DFT results

When ScB<sub>2</sub>CO<sub>6</sub> (space group P1, no. 1) is calculated with HSE06, the calculated min. direct gap is 4.79 eV.
When Se2Cl2 (space group Pcca) is calculated with r²SCAN+D4, the ρ is 3.26 g/cm^3 and the energy above the lowest-energy combination of other phases is 48 meV/atom.
We ran PBEsol on ZnGeN2 (space group R-3m) (+2.4% biaxial strain in the (0001) plane, other dimensions held) and found that its electron effective mass is 0.58 m0.
We ran PET-MAD-S 1.6 (machine-learned potential) on lead monosulfide (space group P4<sub>2</sub>/mmc, no. 131) and found that its heat of formation is -0.3 eV/atom. When PbS (Fm-3m) is measured, the formation enthalpy is -100.4 kJ/mol (298 K).
When CsRb<sub>2</sub>YBr<sub>6</sub> (space group P2<sub>1</sub>, no. 4) is calculated with r²SCAN+rVV10, the ρ is 3.71 g/cm^3, the energy above the lowest-energy combination of other phases is 24 meV/atom and the cohesive energy E<sub>c</sub> is 3.67 eV/atom.
We ran r²SCAN+SOC on LaRu<sub>2</sub> (space group P6/mmm, no. 191) and found that its average volume per atom is 23 Å^3/atom. Experimentally, LaRu2 (Fd-3m) has a volume of 19.49 Å³/atom (diffraction).
We ran PBEsol on AlB2-type vanadium diboride (+6.75% shear deformation between [0001] and [11-20]) and found that its λ<sub>ep</sub> is 0.331 and its mean free path of electrons at 300 K is 9.027 nm.
When sodium borofluoride (space group I4<sub>1</sub>/amd, no. 141) is calculated with r²SCAN+rVV10, the ρ is 2.76 g/cm^3 and the cohesive energy E<sub>c</sub> is 5.03 eV/atom. In the lab, NaBF4 (Cmcm) shows a density of 2.47 g/cm³ (293.15 K).
When α-trimagnesium dibismuthide is calculated with PET-OMAD-S (machine-learned potential) (remark: without LO-TO splitting), the highest-frequency Γ mode without LO–TO splitting is 223 cm-1.
We ran r²SCAN on NaUTeO<sub>6</sub> (space group Cm, no. 8) (spin polarization neglected) and found that its ρ is 4.93 g/cm^3 and its cohesive energy E<sub>c</sub> is 5.04 eV/atom.
When AuVF<sub>6</sub> (space group P-1, no. 2) is calculated with r²SCAN+U, the ρ is 5.34 g/cm^3 and the energy above the lowest-energy combination of other phases is 43 meV/atom.
When PbPt<sub>2</sub>O<sub>6</sub> (space group Pnnm, no. 58) (spin polarization neglected) is calculated with r²SCAN, the ρ is 10.39 g/cm^3 and the cohesive energy E<sub>c</sub> is 4.15 eV/atom.